Substitutional oxygen on the fluorine site paired with a vacant fluorine site in fluorite calcium fluoride was studied in HSE06 (remark: the host may rearrange around O_F–v_F(+2); the host may rearrange around O_F(+1)), where its binding energy of the complex (> 0 is attractive) for O_F⁺¹ + Va_F⁺¹ → (O_F–Va_F)⁺² equals -0.36 eV.
Within r2SCAN+U, A-site-ordered perovskite Cu3Fe4GdO12 is found to have a total magnetic moment per atom of 0.00 Bohr magnetons per atom.
Within optB86b-vdW, Al3As6Ga4P (space group R3m) (uniaxial strain ∥ [0001]: +1.5%) is found to have a calculated direct band gap of 0.763 eV.
Within r2SCAN, C2Hf4S (space group R-3m) is found to have an ω_p of 2.29 eV, a Fermi velocity v_F (rms) of 3.47 ×10⁵ m/s, a figure of merit ρ_0λ of 36.0 ×10⁻¹⁶ Ω m², a lowest Drude plasma frequency of 1.05 eV, a highest plasma frequency ω_p in any direction of 2.71 eV and an electrical resistivity times electron mean free path (ρ·λ) for transport along the best axis of 26.1 ×10⁻¹⁶ Ω m².
Within r2SCAN, Al5Ca2Pd3 (space group Ibam) is found to have an energy width ΔE of the hyperbolic window of 0.00 eV and a mean imaginary part of the interband dielectric function from 800 to 2500 nm of 42.
Within r2SCAN, FeMgY (space group Cmcm) is found to have a (ρλ)_max (worst transport axis) of 67.5 ×10⁻¹⁶ Ω m².
Within r2SCAN+rVV10, C18H14Cl2N2Pd (space group C2/c) is found to have an electron effective mass m_n* (density of states) of 7.3 mₑ, an effective DOS N_c (T = 300 K) of 4.9e+20 cm⁻³, an energy separation to the next conduction band of 0.00 eV, a hole mass of 19 mₑ, a m*_DOS,h of 16 mₑ and a 300 K effective density of valence-band states N_V of 1.6e+21 cm⁻³.
Within r2SCAN, L12 Ni3Sn (space group Pm-3m) (uniaxial strain ∥ [001]: +1.6%) is found to have a V/N of 12.6 Å³ per atom. When unstrained Ni3Sn (Pm-3m) is measured, the volume is 13.03 Å³/atom (diffraction).
Within r2SCAN, Ti4RhIn3 (space group P4/mmm) is found to have a (ρλ)_max (worst transport axis) of 61.7 ×10⁻¹⁶ Ω m².
SrYIn4O8 (space group R3m) was studied in r2SCAN, where its ε″ (interband, 3 eV) equals 0.30 and its ε″ (interband, 5 eV) equals 1.8.
Within MS-PBEl, CaLi4Sb2 (space group R-3m) is found to have a hole effective mass (harmonic mean over directions) of 0.294 mₑ.
Within r2SCAN, Au6Ca2Ge3 (space group P-62m) is found to have a stiffness coefficient c11 of 122 GPa, a stiffness coefficient c12 of 84.7 GPa, a stiffness coefficient c13 of 51.9 GPa, a stiffness coefficient c33 of 120 GPa and a stiffness coefficient c44 of 10.3 GPa.
Within r2SCAN, Sr3SiO (space group Pnma) is found to have a Fröhlich-model mass m* of valence-band holes of 0.26 mₑ and a Frohlich mass (electron) of 0.20 mₑ.
Within r2SCAN+U, Cu11V6O26 (space group P-1) is found to have a total magnetic moment per atom of 0.00 Bohr magnetons per atom.
Within r2SCAN, AgCu2F8Ge (space group P-1) is found to have a stiffness coefficient c45 of 1.8 GPa, a stiffness coefficient c46 of -8.6 GPa and a stiffness coefficient c56 of -2.4 GPa.
Ga2TiV (space group P4/mmm) was studied in r2SCAN, where its N(E_F) equals 0.47 per eV per atom.